DFT results

| crystal | space group | system | method | remark | result | experiment |
|---|---|---|---|---|---|---|
| SiAs₄Se₈ | F4̄3m, No. 216 | electrons in the conduction band | r2SCAN+SOC | The undoped crystal's own electrons and holes change the coefficient by 10 μV/K or more up to 10¹⁹ per cm³ at 900 K, and the second set's often at heavier doping and lower temperature too. Those values hang on the gap, and on giving electrons and holes the same relaxation time. r2SCAN usually makes a gap too narrow. HSE06 gives these bands a gap of 0.98 eV | thermopower at 900 K for a doping level of 1e+18 cm⁻³ -248 μV K⁻¹; thermopower at 900 K for a doping level of 1e+19 cm⁻³ -353 μV K⁻¹; thermopower at 900 K for a doping level of 1e+20 cm⁻³ -190 μV K⁻¹; thermopower at 900 K for a doping level of 1e+21 cm⁻³ -54 μV K⁻¹ | - |
| TaCo₂B (0 1 1) | P2₁/c, No. 14 | terminated by Co over B | DFT (r2SCAN) | - | mean in-plane tensile surface stress 2.6 N/m | - |
| SrAgSi | P6̄m2, No. 187 | - | DFT (r2SCAN) | - | hyperbolic bandwidth 0.05 eV; mean imaginary part of the interband dielectric function from 800 to 2500 nm 11 | - |
| TlAg2AuBr6 | P1 | - | r2SCAN+rVV10 | - | average QTAIM charge of Tl 0.70 e; average QTAIM charge of Ag 0.51 e; average QTAIM charge of Au 0.54 e; average QTAIM charge of Br -0.38 e | - |
| Th₃C₂O | Immm, No. 71 | - | r2SCAN+rVV10 | - | formation energy from the elements -1.37 eV per atom | - |
| Ti₄RhIr₂ | R3̄m, No. 166 | - | DFT (r2SCAN) | - | reflectance (λ = 450 nm) 50 %; reflectance (λ = 550 nm) 47 %; reflectance (λ = 633 nm) 51 %; reflectance (λ = 650 nm) 51 % | - |
| WPtRh | I4mm, No. 107 | - | DFT-PBEsol | - | frequency of the lowest Γ-point optical mode (negative values denote imaginary frequencies) 113.4 cm⁻¹; 300 K lattice-scattering resistivity in the basal plane 8.648 uOhm cm; ρ_c (phonon-limited, 300 K) 40.24 uOhm cm; average distance an electron travels between collisions at 300 K 6.672 nm | - |
| KNa₂NbBr₈ | P1̄, No. 2 | - | DFT (r2SCAN) | - | r2SCAN band gap without spin-orbit coupling 1.02 eV | - |
| Sr₂Pd₆As₅ | I4/mmm, No. 139 | - | DFT (r2SCAN) | - | modulus of rigidity 34.5 GPa; E-modulus 92.7 GPa; Poisson's coefficient ν 0.34; calculated density 7.93 g/cm³; bulk modulus of elasticity 98.4 GPa; universal anisotropy 0.24 | - |
| Ba₃Ga₂SnSi | Imm2, No. 44 | - | DFT (r2SCAN) | - | σ_abs/V for a small spherical nanoparticle in water at λ = 400–700 nm 13 μm²/μm³; σ_abs/V for a small spherical nanoparticle in water at λ = 700–1350 nm 4.7 μm²/μm³ | - |
| melilite-type Ba₂MnSi₂O₇ | - | - | r2SCAN+U | - | phonon contribution to the Helmholtz free energy (T = 50 K) 74 meV atom⁻¹; phonon contribution to the Helmholtz free energy (T = 100 K) 72 meV atom⁻¹; phonon contribution to the Helmholtz free energy (T = 200 K) 60 meV atom⁻¹; phonon contribution to the Helmholtz free energy (T = 298 K) 42 meV atom⁻¹; phonon contribution to the Helmholtz free energy (T = 600 K) -49 meV atom⁻¹; phonon contribution to the Helmholtz free energy (T = 1000 K) -223 meV atom⁻¹ | - |
| BaTaVO₆ | P3, No. 143 | - | DFT (r2SCAN) | - | calculated direct gap E_g,dir with spin-orbit coupling included 2.91 eV | - |
| NaSc₃(H₂PO₃)₆(HPO₃)₂ | P1̄, No. 2 | - | DFT (r2SCAN) | - | zz component of the Na electric-field-gradient tensor in its principal axis system -0.53 ×10²¹ V/m²; Na quadrupolar asymmetry parameter η_Q 0.22; absolute value of eQV_zz/h at the sodium nucleus 1.33 MHz; frequency of the uppermost Na NQR line 0.673 MHz | - |
| Y₃Ni₂Sn₄ | C2/m, No. 12 | - | DFT (r2SCAN) | - | formation energy from the elements -0.68 eV per atom | - |
| Ta₄Co₃ | P6/mmm, No. 191 | - | PET-OMat-S (machine-learned potential) | - | frequency of the lowest Γ-point optical mode (negative values denote imaginary frequencies) 75.34 cm⁻¹ | - |
| Mn₃WO₆ | R3̄, No. 148 | T = 300 K | r2SCAN+U | - | phonon thermal conductivity in the a direction inside one 100 nm grain 1.9 W/(m K); single-grain lattice thermal conductivity κ_l (b axis, 100 nm grain) 1.9 W/(m K); κ_L along c in a single 100 nm grain 1.6 W/(m K) | - |
| MgMnSnF6 | P312 | - | r2SCAN+SOC | - | magnetic polarization J (spin only) 0.45 T | - |
| La₂CoGe | P2₁/m, No. 11 | - | DFT (r2SCAN) | - | average QTAIM charge of La 1.17 e; average QTAIM charge of Co -0.99 e; average QTAIM charge of Ge -1.34 e | - |
| C15 TaV₂ | - | - | DFT (r2SCAN) | - | electronic density of states near the Fermi level (within about 0.2 eV) 1.596 states/eV per atom; Voigt–Reuss–Hill shear modulus 33.83 GPa; Hill-averaged Young's modulus 96.26 GPa; C11 267.1 GPa; C12 178.1 GPa; C44 28.12 GPa | shear modulus 47.8 GPa (10 K, resonant ultrasound spectroscopy); TaV2 (alloy, Im-3m): Young's modulus 143.8 GPa (295 K, resonant ultrasound spectroscopy) |
| Sn₅As₆ | R3m, No. 160 | - | DFT (r2SCAN) | - | magnetic moment per atom 0.00 μB/atom | - |
| Y₂ScMg | P4/mmm, No. 123 | - | DFT (r2SCAN) | - | elastic constant C11 72.2 GPa; elastic constant C12 24.0 GPa; elastic constant C13 38.7 GPa; elastic constant C33 46.5 GPa; elastic constant C44 45.2 GPa; elastic constant C66 32.3 GPa | - |
| 4H-SiC covered by GaNdO₃ | - | - | dielectric-dependent PBE0 | a learned potential made the glass; 4f levels left out | calculated forbidden gap width of the dielectric 5.163 eV | - |
| Ba2HfVS6 | Fm-3m | - | DFT (r2SCAN) | - | real permittivity ε′ at 633 nm 8.0; imaginary relative permittivity (2nk) at 633 nm 4.7 | - |
| low quartz (silicon dioxide) | - | - | AFQMC on cohesion (against r2SCAN+rVV10) | - | auxiliary-field quantum Monte Carlo correction to the cohesive energy -0.09 eV per atom | - |